Reported measurements

[measured] NiWO4 (P2/c, tilted by 19.4° towards the 4.6 Å axis, below 62 K, by magnetic susceptibility, on a single crystal): direction of the moments = close to the 4.9 Å axis
[measured] CoMnO3 (R-3, at 100 K, by torque magnetometry, on a film): direction of the moments = in the basal plane